r²SCAN with HSE06 band edges predicts that the point defect V_O in M-type lutetium orthotantalate (space group C2/c, monoclinic) (Wyckoff site 8f, x = 0.25, y = 0.47, z = 0.22) has a transition level ε(2+/+) measured from the VBM of 3.53 eV, a transition level ε(2+/+) measured down from the CBM of 2.19 eV, a transition level ε(+/0) measured from the VBM of 3.83 eV, a transition level ε(+/0) measured down from the CBM of 1.89 eV, a transition level ε(0/-) measured from the VBM of 5.09 eV and a transition level ε(0/-) measured down from the CBM of 0.63 eV.
hybrid DFT (HSE06) gives tetragonal ScInP₂O₈ (space group I-4m2, tetragonal) a magnetic moment per atom of 0.0 μB per atom.
DFT (r2SCAN) predicts that orthorhombic Al₂ZnGeN₄ (space group Pmn2₁, orthorhombic) (temperature: 300, grain: 20) has a κ_L along c at 300 K (r2SCAN-BTE) of 75.04 W/(m K).
DFT (r2SCAN) gives Ti3SnH (space group Pm-3m) an unscreened intraband plasma energy of 2.14 eV, an absorptance averaged over the solar spectrum in the opaque limit of 45 %, a light transmittance τ_v of a 10 nm layer of 24 % and an interband ε_2 averaged over 800–2500 nm of 38.
DFT (r2SCAN) gives tetragonal Rh₃MoMg₂ (space group P4/mmm, tetragonal) a minimum Mg–Rh interatomic distance of 2.64 Å and a minimum Mo–Rh interatomic distance of 2.69 Å.
r²SCAN+rVV10 with HSE06 band edges gives Fm-3m BaF2(111) on P63/mmc WS2(0001) a valence band offset ΔE_v (positive if lower in the substrate) of -3.95 eV and a conduction band offset ΔE_c (positive if lower in the substrate) of 3.38 eV.
DFT (r2SCAN) gives rhombohedral AgYOS (space group R-3m, rhombohedral) a cell volume per atom of 17 A^3/atom.
DFT (r2SCAN) predicts that monoclinic PdCuSe₄ (space group C2/m, monoclinic) has an unscreened plasma frequency of 4.67 eV, a √⟨v_F²⟩ of 6.66 ×10⁵ m/s, a product of resistivity and mean free path of 15.7 ×10⁻¹⁶ Ω m², a minimum plasma frequency of 3.23 eV, a max. plasma freq. of 5.34 eV and a resistivity–mean free path product along the best axis of 12.5 ×10⁻¹⁶ Ω m².
r²SCAN+rVV10 gives monoclinic Ac₃ONSe₂ (space group C2/m, monoclinic) a N quadrupolar coupling constant C_Q (absolute value) of 0.499 MHz and a frequency of the uppermost N NQR line of 0.393 MHz.
r²SCAN with HSE06 band edges gives the point defect Zr_Lu in pyrochlore lutetium stannate a ZPL (h⁺ capture at q = 0) of 4.05 eV, a relaxation energy for hole capture in charge state 0 of 0.92 eV, a mean phonon energy E_ph for capture of a hole by the 0 charge state of 64 meV, a lower-bound Huang-Rhys factor for capture of a hole by the defect with charge 0 of 14.4, a classical activation barrier to radiationless hole capture at a centre of charge 0 of 2.67 eV and an emission maximum assuming radiative hole capture by a center of charge 0 of 3.13 eV.
hybrid DFT (HSE06) predicts that the point defect V_O in forsterite (dimagnesium silicate) (space group Pnma, orthorhombic) (crystallographic site 8d, x/a = 0.16, y/b = 0.53, z/c = 0.28) (remark: further charges may be stable) has a transition level ε(2+/0) measured from the VBM of 3.32 eV and a transition level ε(2+/0) measured down from the CBM of 3.38 eV.
r²SCAN+rVV10 gives rhombohedral SnCu₂Cl₆ (space group R3, rhombohedral) an electron band mass of 0.57 m₀.
hybrid DFT (HSE06) gives triclinic ordered Ga₀.₅Al₁.₅O₃ (space group P-1, triclinic) a computed energy band gap of 5.8 eV. Experimentally, Ga0.5Al1.5O3 (alloy, R-3c) has a band gap of 7.88 eV (film, XPS energy-loss onset).
DFT (r2SCAN) gives rhombohedral Sc₃Y₅S₈ (space group R-3m, rhombohedral) a cell volume per atom of 20 A^3/atom.
DFT (r2SCAN) gives orthorhombic Rh₂Si (space group Pnma, orthorhombic) a magnetic moment per atom of 0.0 μB per atom.
DFT (r2SCAN) predicts that hexagonal W₂Hf (space group P6₃/mmc, hexagonal) has a C33 of 365.8 GPa, a C44 of 80.76 GPa, a Poisson's ratio ν_H in the Hill approximation of 0.316, a v_L (polycrystal) of 4.652 km/s, a S-wave velocity of the polycrystalline material of 2.412 km/s and a Θ_D (elastic) of 305.4 K.
hybrid DFT (HSE06) predicts that C12H12Cl4N2Pt (space group P-1) has a computed minimum vertical gap between the valence and conduction bands of 2.09 eV, a computed SOC-corrected band gap of 1.80 eV and a computed lowest direct bandgap including spin-orbit interaction of 1.82 eV.
SevenNet-l3i5 (machine-learned potential) gives In5Al2As4Bi3 (space group R3m) a heat of formation of -0.1 eV per atom.
hybrid DFT (HSE06) gives trigonal Al₂ScF₉ (space group P-3m1, trigonal) a computed energy band gap of 9.4 eV.
DFT (r2SCAN) predicts that orthorhombic AuMgSr₆ (space group Amm2, orthorhombic) has an electric field gradient V_zz at Mg of 1.20 ×10²¹ V/m², a Mg quadrupolar coupling constant C_Q (absolute value) of 5.79 MHz and a frequency of the uppermost Mg NQR line of 1.73 MHz.
DFT (r2SCAN) gives orthorhombic Cu₂NiY₆ (space group Immm, orthorhombic) a nearest-neighbour spacing d(Cu–Cu) of 2.26 Å, a minimum Y–Cu interatomic distance of 2.77 Å and a minimum Y–Ni interatomic distance of 2.88 Å.
r²SCAN with HSE06's shift gives amorphous Zr₂₀.₄Al₁₆.₇O₅₆.₅N₆.₃ (remark: a learned potential made the glass) a computed Tauc optical gap of 4.250 eV and a n(633 nm) of 2.084.
DFT (r2SCAN) predicts that orthorhombic Zn₅Cu₆Ti (space group Cmmm, orthorhombic) has an imaginary part of the interband dielectric function at 0.5 eV of 59, an imaginary part of the interband dielectric function at 0.75 eV of 49, an imaginary part of the interband dielectric function at 1 eV of 45, an imaginary part of the interband dielectric function at 1.25 eV of 37, an imaginary part of the interband dielectric function at 1.5 eV of 36 and an imaginary part of the interband dielectric function at 2 eV of 33.
r²SCAN+rVV10 predicts that orthorhombic Cu₂RbI₂Br (space group Imm2, orthorhombic) has a shear modulus of elasticity of 8 GPa and a Young's modulus E of 23 GPa.